{"formula": "PdCuSn2", "sg": "P-3m1", "xc": "PBEsol, harmonic", "PBEsol first phonon gap edge ratio (upper/lower, 1 if gapless)": 1, "PBEsol zero-point energy [meV/atom]": 23.8, "vibrational contribution to the entropy at T = 298 K from DFT-PBEsol [J/(mol K)]": 158.4}
{"formula": "K2Pb2Hg4S7", "sg": "P-421m", "case": "element: K", "xc": "a learned potential, harmonic, at constant volume, on a structure that the potential relaxed and DFT didn't", "constant-volume heat capacity CV at 298 K (MLIP, harmonic approximation) [J/(mol K)]": 357}
{"formula": "Mg4H5F3", "sg": "Imm2", "xc": "PBEsol", "mean electronic dielectric constant ε∞": 2.943, "average linear CTE at 300 K [ppm/K]": 8.216, "Gruneisen gamma at 300 K": 0.657, "Cp (300 K) [J/(mol K)]": 179.4, "standard entropy at 298.15 K [J/(mol K)]": 166.4, "mean long-wavelength refractive index": 1.716}
{"formula": "zinc-blende indium phosphide (InP)", "sg": "F-43m", "case": "at a pressure of 4 GPa", "xc": "LDA", "average linear CTE at 300 K [ppm/K]": 1.859, "Gruneisen gamma at 300 K": 0.317, "Cp (300 K) [J/(mol K)]": 44.46, "standard entropy at 298.15 K [J/(mol K)]": 62.70, "experimental value": "InP (F-43m) at ambient pressure: linear thermal expansion coefficient = 4.6 10⁻⁶/K (300 K), Grüneisen parameter = 0.6 (high-temperature value, thermal expansion), standard entropy = 59.8 J/(mol K) (298.15 K, evaluated compilation); InP (cubic, F-43m) at ambient pressure: heat capacity = 45.44 J/(mol K)"}
{"formula": "RbSrAs", "sg": "F-43m", "case": "element: Sr", "xc": "a learned potential, harmonic, on a structure that the potential relaxed and DFT didn't", "upper-to-lower edge frequency ratio of the lowest phonon band gap (machine-learning potential, 1 if no gap)": 1, "zero-point vibrational energy (ZPVE) from a machine-learning interatomic potential [meV/atom]": 18.2, "S_vib (298 K, MLIP) [J/(mol K)]": 137.4, "MLIP-predicted mean strontium phonon frequency [cm⁻¹]": 88, "one-dimensional root-mean-square displacement of strontium at 298 K (MLIP) [Å]": 0.133}
{"formula": "InBNP", "sg": "R3m", "xc": "PET-OMAD-S (machine-learned potential)", "lowest ω_opt(Γ) (< 0 if imaginary) [cm⁻¹]": 134.6, "average linear CTE at 300 K [ppm/K]": 4.251, "basal-plane linear expansion coefficient α⊥ at 300 K [ppm/K]": 6.123, "c-axis coefficient of thermal expansion (CTE) at 300 K [ppm/K]": 0.507, "Gruneisen gamma at 300 K": 0.776, "Cp (300 K) [J/(mol K)]": 70.88}
{"formula": "B2 IrAl", "sg": "Pm-3m", "xc": "PBE", "average linear CTE at 300 K [ppm/K]": 8.397, "Gruneisen gamma at 300 K": 2.136, "Cp (300 K) [J/(mol K)]": 45.88, "standard entropy at 298.15 K [J/(mol K)]": 55.84}
{"formula": "ErPdB4", "sg": "I4/mmm", "xc": "a learned potential, harmonic, on a structure that the potential relaxed and DFT didn't", "upper-to-lower edge frequency ratio of the lowest phonon band gap (machine-learning potential, 1 if no gap)": 1.06, "zero-point vibrational energy (ZPVE) from a machine-learning interatomic potential [meV/atom]": 83.8, "S_vib (298 K, MLIP) [J/(mol K)]": 106.8}
{"formula": "ordered Hf0.5Zr0.5Ni2Si2", "sg": "Cmmm", "xc": "PBEsol", "average linear CTE at 300 K [ppm/K]": 8.451, "Gruneisen gamma at 300 K": 1.739, "Cp (300 K) [J/(mol K)]": 111.50, "standard entropy at 298.15 K [J/(mol K)]": 126.40}
{"formula": "Co2ZrSi2", "sg": "I4/mmm", "xc": "PBEsol", "lowest ω_opt(Γ) (< 0 if imaginary) [cm⁻¹]": 174.2, "average linear CTE at 300 K [ppm/K]": 7.389, "Gruneisen gamma at 300 K": 1.633, "Cp (300 K) [J/(mol K)]": 108.70, "standard entropy at 298.15 K [J/(mol K)]": 113.60}
{"formula": "Zr2TiMoGe2", "sg": "Immm", "xc": "a learned potential, harmonic, on a structure that the potential relaxed and DFT didn't", "upper-to-lower edge frequency ratio of the lowest phonon band gap (machine-learning potential, 1 if no gap)": 1, "zero-point vibrational energy (ZPVE) from a machine-learning interatomic potential [meV/atom]": 36.6, "S_vib (298 K, MLIP) [J/(mol K)]": 172.2}
{"formula": "γ′-TaCo3", "xc": "a learned potential, harmonic, at constant volume, on a structure that the potential relaxed and DFT didn't", "constant-volume heat capacity CV at 298 K (MLIP, harmonic approximation) [J/(mol K)]": 91.6}
{"formula": "Ti4NiBe", "sg": "P4/mmm", "case": "element: Be", "xc": "PET-OMat, harmonic (on a structure that the potential relaxed and DFT didn't)", "upper-to-lower edge frequency ratio of the lowest phonon band gap (machine-learning potential, 1 if no gap)": 1.27, "zero-point vibrational energy (ZPVE) from a machine-learning interatomic potential [meV/atom]": 41.4, "S_vib (298 K, MLIP) [J/(mol K)]": 167.4, "constant-volume heat capacity CV at 298 K (MLIP, harmonic approximation) [J/(mol K)]": 133.8, "MLIP-predicted mean beryllium phonon frequency [cm⁻¹]": 388, "one-dimensional root-mean-square displacement of beryllium at 298 K (MLIP) [Å]": 0.112}
{"formula": "α-Sn", "sg": "Fd-3m", "case": "at 2 GPa", "xc": "PBEsol", "average linear CTE at 300 K [ppm/K]": 2.736, "Gruneisen gamma at 300 K": 0.352, "Cp (300 K) [J/(mol K)]": 24.11, "standard entropy at 298.15 K [J/(mol K)]": 43.54, "experimental value": "Sn (I41/amd) at ambient pressure: Grüneisen parameter = 2.01 (298 K); Sn (grey, Fd-3m) at ambient pressure: heat capacity = 25.9 J/(mol K) (298 K), standard entropy = 44.1 J/(mol K) (298 K); Sn (α, Fd-3m) at ambient pressure: linear thermal expansion coefficient = 5.3 10⁻⁶/K"}
{"formula": "zircon-type yttrium arsenate (YAsO4)", "xc": "PET-OMAD-S (machine-learned potential)", "lowest ω_opt(Γ) (< 0 if imaginary) [cm⁻¹]": 90.10, "average linear CTE at 300 K [ppm/K]": 3.956, "Gruneisen gamma at 300 K": 0.656, "Cp (300 K) [J/(mol K)]": 112.08, "standard entropy at 298.15 K [J/(mol K)]": 115.62, "experimental value": "heat capacity = 120.75 J/(mol K) (single crystal, 298.15 K)"}
{"formula": "Zr5Bi3Sb", "sg": "P6_3/mcm", "xc": "PBEsol, quasi-harmonic to first order, at constant pressure, with the electrons' part, if any", "isobaric heat capacity Cp at 300 K (PBEsol) [J/(mol K)]": 225.9}
{"formula": "Ca2MgNi3N3", "sg": "P-62m", "xc": "r2SCAN, quasi-harmonic to first order, at constant pressure, with the electrons' part, if any", "heat capacity at constant pressure at 300 K (r2SCAN) [J/(mol K)]": 181.8}
{"formula": "MgGeSe3", "sg": "R-3", "xc": "PBEsol", "lowest ω_opt(Γ) (< 0 if imaginary) [cm⁻¹]": 67.71, "average linear CTE at 300 K [ppm/K]": 12.81, "Gruneisen gamma at 300 K": 1.328, "Cp (300 K) [J/(mol K)]": 120.45, "standard entropy at 298.15 K [J/(mol K)]": 179.25}
{"formula": "CrFe2SnGe2", "sg": "Cmmm", "xc": "a learned potential, harmonic, on a structure that the potential relaxed and DFT didn't", "upper-to-lower edge frequency ratio of the lowest phonon band gap (machine-learning potential, 1 if no gap)": 1, "zero-point vibrational energy (ZPVE) from a machine-learning interatomic potential [meV/atom]": 35.3, "S_vib (298 K, MLIP) [J/(mol K)]": 183.6}
{"formula": "AgPt", "sg": "P4/mmm", "xc": "PBEsol", "average linear CTE at 300 K [ppm/K]": 11.71, "Gruneisen gamma at 300 K": 2.562, "Cp (300 K) [J/(mol K)]": 50.62, "standard entropy at 298.15 K [J/(mol K)]": 81.66}
{"formula": "LiGa3", "sg": "Pm-3m", "xc": "PBEsol", "lowest ω_opt(Γ) (< 0 if imaginary) [cm⁻¹]": 97.01, "average linear CTE at 300 K [ppm/K]": 29.20, "Gruneisen gamma at 300 K": 1.925, "Cp (300 K) [J/(mol K)]": 99.80, "standard entropy at 298.15 K [J/(mol K)]": 150.00}
{"formula": "ordered In0.5Ga0.5O", "sg": "R-3m", "xc": "PBEsol", "lowest ω_opt(Γ) (< 0 if imaginary) [cm⁻¹]": 59.69, "average linear CTE at 300 K [ppm/K]": 9.309, "basal-plane linear expansion coefficient α⊥ at 300 K [ppm/K]": 10.16, "c-axis coefficient of thermal expansion (CTE) at 300 K [ppm/K]": 7.605, "Gruneisen gamma at 300 K": 1.492, "Cp (300 K) [J/(mol K)]": 41.30}
{"formula": "TaPd2", "sg": "Immm", "xc": "PET-OMAD-S (machine-learned potential)", "lowest ω_opt(Γ) (< 0 if imaginary) [cm⁻¹]": 116.0, "average linear CTE at 300 K [ppm/K]": 9.395, "Gruneisen gamma at 300 K": 2.320, "Cp (300 K) [J/(mol K)]": 73.17, "standard entropy at 298.15 K [J/(mol K)]": 108.21}
{"formula": "orthorhombic calcium hafnate (CaHfO3)", "sg": "Pnma", "xc": "PBEsol, quasi-harmonic to first order, at constant pressure", "isobaric heat capacity Cp at 300 K (PBEsol) [J/(mol K)]": 102.0}